First-principles data

We ran DFT-r2SCAN on MgAs2O6 (P63/mcm) and found that its S<sub>vib</sub>(50 K) is 4.5 J/(mol K), its S<sub>vib</sub>(100 K) is 22.5 J/(mol K), its S<sub>vib</sub>(200 K) is 74.7 J/(mol K), its S<sub>vib</sub>(298 K) is 126.9 J/(mol K), its S<sub>vib</sub>(600 K) is 252.0 J/(mol K) and its S<sub>vib</sub>(1000 K) is 359.1 J/(mol K).
When TaGe (P2<sub>1</sub>3, #198) is calculated with DFT-r2SCAN, the S<sub>vib</sub>(50 K) is 5.6 J/(mol K), the S<sub>vib</sub>(100 K) is 21.6 J/(mol K), the S<sub>vib</sub>(200 K) is 48.6 J/(mol K), the S<sub>vib</sub>(298 K) is 67.0 J/(mol K), the S<sub>vib</sub>(600 K) is 100.8 J/(mol K) and the S<sub>vib</sub>(1000 K) is 126.0 J/(mol K).
When SrFe4Sb12 (Im-3) is calculated with DFT-r2SCAN, the S<sub>vib</sub>(50 K) is 71 J/(mol K), the S<sub>vib</sub>(100 K) is 228 J/(mol K), the S<sub>vib</sub>(200 K) is 468 J/(mol K), the S<sub>vib</sub>(298 K) is 626 J/(mol K), the S<sub>vib</sub>(600 K) is 915 J/(mol K) and the S<sub>vib</sub>(1000 K) is 1129 J/(mol K).
When ReBe<sub>22</sub> (Fd-3m, #227) is calculated with DFT-r2SCAN, the S<sub>vib</sub>(50 K) is 2 J/(mol K), the S<sub>vib</sub>(100 K) is 23 J/(mol K), the S<sub>vib</sub>(200 K) is 122 J/(mol K), the S<sub>vib</sub>(298 K) is 242 J/(mol K), the S<sub>vib</sub>(600 K) is 554 J/(mol K) and the S<sub>vib</sub>(1000 K) is 823 J/(mol K).
We ran DFT-r2SCAN on Ag2Ru2O7 (C2/m) and found that its S<sub>vib</sub>(50 K) is 42 J/(mol K), its S<sub>vib</sub>(100 K) is 103 J/(mol K), its S<sub>vib</sub>(200 K) is 208 J/(mol K), its S<sub>vib</sub>(298 K) is 287 J/(mol K), its S<sub>vib</sub>(600 K) is 454 J/(mol K) and its S<sub>vib</sub>(1000 K) is 587 J/(mol K).
We ran r²SCAN+rVV10 on YSiTe<sub>3</sub> (P-31m, #162) and found that its S<sub>vib</sub>(50 K) is 35.0 J/(mol K), its S<sub>vib</sub>(100 K) is 84.5 J/(mol K), its S<sub>vib</sub>(200 K) is 153.5 J/(mol K), its S<sub>vib</sub>(298 K) is 199.0 J/(mol K), its S<sub>vib</sub>(600 K) is 283.0 J/(mol K) and its S<sub>vib</sub>(1000 K) is 346.0 J/(mol K).
When CaMn<sub>2</sub>Bi<sub>2</sub> (P-3m1, #164) is calculated with r²SCAN+rVV10, the S<sub>vib</sub>(50 K) is 37.5 J/(mol K), the S<sub>vib</sub>(100 K) is 90.5 J/(mol K), the S<sub>vib</sub>(200 K) is 165.5 J/(mol K), the S<sub>vib</sub>(298 K) is 212.5 J/(mol K), the S<sub>vib</sub>(600 K) is 298.5 J/(mol K) and the S<sub>vib</sub>(1000 K) is 361.5 J/(mol K).
When SrCuAs (P6<sub>3</sub>/mmc, #194) is calculated with DFT-r2SCAN, the S<sub>vib</sub>(50 K) is 12.3 J/(mol K), the S<sub>vib</sub>(100 K) is 41.4 J/(mol K), the S<sub>vib</sub>(200 K) is 85.2 J/(mol K), the S<sub>vib</sub>(298 K) is 113.4 J/(mol K), the S<sub>vib</sub>(600 K) is 164.7 J/(mol K) and the S<sub>vib</sub>(1000 K) is 202.8 J/(mol K).
When ferric chloride (FeCl3) (P312, #149) is calculated with r²SCAN+U+rVV10, the S<sub>vib</sub>(50 K) is 13.6 J/(mol K), the S<sub>vib</sub>(100 K) is 41.6 J/(mol K), the S<sub>vib</sub>(200 K) is 91.6 J/(mol K), the S<sub>vib</sub>(298 K) is 127.2 J/(mol K), the S<sub>vib</sub>(600 K) is 194.0 J/(mol K) and the S<sub>vib</sub>(1000 K) is 244.4 J/(mol K). In experiments on FeCl3 (R-3), the standard entropy is 142.3 J/(mol K) (298.15 K).
When orthorhombic calcium fluoride (CaF2) is calculated with DFT-r2SCAN, the S<sub>vib</sub>(50 K) is 3.3 J/(mol K), the S<sub>vib</sub>(100 K) is 15.9 J/(mol K), the S<sub>vib</sub>(200 K) is 46.2 J/(mol K), the S<sub>vib</sub>(298 K) is 70.8 J/(mol K), the S<sub>vib</sub>(600 K) is 119.4 J/(mol K) and the S<sub>vib</sub>(1000 K) is 156.6 J/(mol K). In the lab, CaF2 (Fm-3m) shows a standard entropy of 68.87 J/(mol K).
We ran DFT-r2SCAN on YNiGe<sub>3</sub> (Cmmm, #65) and found that its S<sub>vib</sub>(50 K) is 15.5 J/(mol K), its S<sub>vib</sub>(100 K) is 55.5 J/(mol K), its S<sub>vib</sub>(200 K) is 121.5 J/(mol K), its S<sub>vib</sub>(298 K) is 167.0 J/(mol K), its S<sub>vib</sub>(600 K) is 251.0 J/(mol K) and its S<sub>vib</sub>(1000 K) is 314.0 J/(mol K).
When Li2Ti3O7 (P21/m) is calculated with DFT-r2SCAN, the S<sub>vib</sub>(50 K) is 6 J/(mol K), the S<sub>vib</sub>(100 K) is 32 J/(mol K), the S<sub>vib</sub>(200 K) is 113 J/(mol K), the S<sub>vib</sub>(298 K) is 190 J/(mol K), the S<sub>vib</sub>(600 K) is 365 J/(mol K) and the S<sub>vib</sub>(1000 K) is 510 J/(mol K).
We ran r²SCAN+U on SrZnNiF<sub>6</sub> (P-31c, #163) and found that its S<sub>vib</sub>(50 K) is 20.7 J/(mol K), its S<sub>vib</sub>(100 K) is 68.4 J/(mol K), its S<sub>vib</sub>(200 K) is 162.9 J/(mol K), its S<sub>vib</sub>(298 K) is 235.8 J/(mol K), its S<sub>vib</sub>(600 K) is 381.6 J/(mol K) and its S<sub>vib</sub>(1000 K) is 493.2 J/(mol K).
When NbPd<sub>2</sub> (Immm, #71) is calculated with DFT-r2SCAN, the S<sub>vib</sub>(50 K) is 8.4 J/(mol K), the S<sub>vib</sub>(100 K) is 33.6 J/(mol K), the S<sub>vib</sub>(200 K) is 75.6 J/(mol K), the S<sub>vib</sub>(298 K) is 103.2 J/(mol K), the S<sub>vib</sub>(600 K) is 154.5 J/(mol K) and the S<sub>vib</sub>(1000 K) is 192.3 J/(mol K).
We ran r²SCAN+U on FeZrF<sub>6</sub> (P-1, #2) and found that its S<sub>vib</sub>(50 K) is 23.2 J/(mol K), its S<sub>vib</sub>(100 K) is 71.2 J/(mol K), its S<sub>vib</sub>(200 K) is 156.0 J/(mol K), its S<sub>vib</sub>(298 K) is 219.2 J/(mol K), its S<sub>vib</sub>(600 K) is 347.2 J/(mol K) and its S<sub>vib</sub>(1000 K) is 446.4 J/(mol K).
We ran r²SCAN+rVV10 on C<sub>3</sub>H<sub>5</sub>NS<sub>2</sub> (P-1, #2) and found that its S<sub>vib</sub>(50 K) is 23 J/(mol K), its S<sub>vib</sub>(100 K) is 55 J/(mol K), its S<sub>vib</sub>(200 K) is 103 J/(mol K), its S<sub>vib</sub>(298 K) is 142 J/(mol K), its S<sub>vib</sub>(600 K) is 241 J/(mol K) and its S<sub>vib</sub>(1000 K) is 340 J/(mol K).
When KGaCr<sub>2</sub>O<sub>8</sub> (C2/m, #12) is calculated with DFT-r2SCAN, the S<sub>vib</sub>(50 K) is 26 J/(mol K), the S<sub>vib</sub>(100 K) is 79 J/(mol K), the S<sub>vib</sub>(200 K) is 178 J/(mol K), the S<sub>vib</sub>(298 K) is 256 J/(mol K), the S<sub>vib</sub>(600 K) is 427 J/(mol K) and the S<sub>vib</sub>(1000 K) is 570 J/(mol K).
When ScAsO<sub>3</sub> (C2/c, #15) is calculated with DFT-r2SCAN, the S<sub>vib</sub>(50 K) is 5.5 J/(mol K), the S<sub>vib</sub>(100 K) is 22.5 J/(mol K), the S<sub>vib</sub>(200 K) is 61.5 J/(mol K), the S<sub>vib</sub>(298 K) is 96.0 J/(mol K), the S<sub>vib</sub>(600 K) is 171.0 J/(mol K) and the S<sub>vib</sub>(1000 K) is 231.5 J/(mol K).
We ran DFT-r2SCAN on X2-scandium oxyorthosilicate (Sc2SiO5) (C2/c, #15) and found that its S<sub>vib</sub>(50 K) is 4.8 J/(mol K), its S<sub>vib</sub>(100 K) is 24.0 J/(mol K), its S<sub>vib</sub>(200 K) is 76.8 J/(mol K), its S<sub>vib</sub>(298 K) is 125.6 J/(mol K), its S<sub>vib</sub>(600 K) is 237.6 J/(mol K) and its S<sub>vib</sub>(1000 K) is 332.0 J/(mol K).
When CuSb2Xe4F20 (I-4) is calculated with r²SCAN+rVV10, the S<sub>vib</sub>(50 K) is 157 J/(mol K), the S<sub>vib</sub>(100 K) is 340 J/(mol K), the S<sub>vib</sub>(200 K) is 629 J/(mol K), the S<sub>vib</sub>(298 K) is 842 J/(mol K), the S<sub>vib</sub>(600 K) is 1269 J/(mol K) and the S<sub>vib</sub>(1000 K) is 1601 J/(mol K).
When PbCo<sub>2</sub>(HPO<sub>3</sub>)<sub>3</sub> (Cm, #8) is calculated with r²SCAN+U, the S<sub>vib</sub>(50 K) is 34 J/(mol K), the S<sub>vib</sub>(100 K) is 99 J/(mol K), the S<sub>vib</sub>(200 K) is 225 J/(mol K), the S<sub>vib</sub>(298 K) is 324 J/(mol K), the S<sub>vib</sub>(600 K) is 549 J/(mol K) and the S<sub>vib</sub>(1000 K) is 747 J/(mol K).
When zircon-type yttrium phosphate (YPO4) is calculated with DFT-r2SCAN, the S<sub>vib</sub>(50 K) is 3.6 J/(mol K), the S<sub>vib</sub>(100 K) is 19.2 J/(mol K), the S<sub>vib</sub>(200 K) is 58.2 J/(mol K), the S<sub>vib</sub>(298 K) is 93.0 J/(mol K), the S<sub>vib</sub>(600 K) is 174.0 J/(mol K) and the S<sub>vib</sub>(1000 K) is 243.6 J/(mol K). Experimentally, it has a standard entropy of 93.84 J/(mol K) (298.15 K, experimental value quoted from Gavrichev et al. 2010).
We ran DFT-r2SCAN on TlCuHfSe<sub>3</sub> (Cmcm, #63) and found that its S<sub>vib</sub>(50 K) is 54.0 J/(mol K), its S<sub>vib</sub>(100 K) is 119.4 J/(mol K), its S<sub>vib</sub>(200 K) is 209.4 J/(mol K), its S<sub>vib</sub>(298 K) is 265.8 J/(mol K), its S<sub>vib</sub>(600 K) is 369.0 J/(mol K) and its S<sub>vib</sub>(1000 K) is 444.6 J/(mol K).
When Ag2InBSe4 (I-4) is calculated with DFT-r2SCAN, the S<sub>vib</sub>(50 K) is 60.8 J/(mol K), the S<sub>vib</sub>(100 K) is 133.6 J/(mol K), the S<sub>vib</sub>(200 K) is 239.2 J/(mol K), the S<sub>vib</sub>(298 K) is 309.6 J/(mol K), the S<sub>vib</sub>(600 K) is 441.6 J/(mol K) and the S<sub>vib</sub>(1000 K) is 542.4 J/(mol K).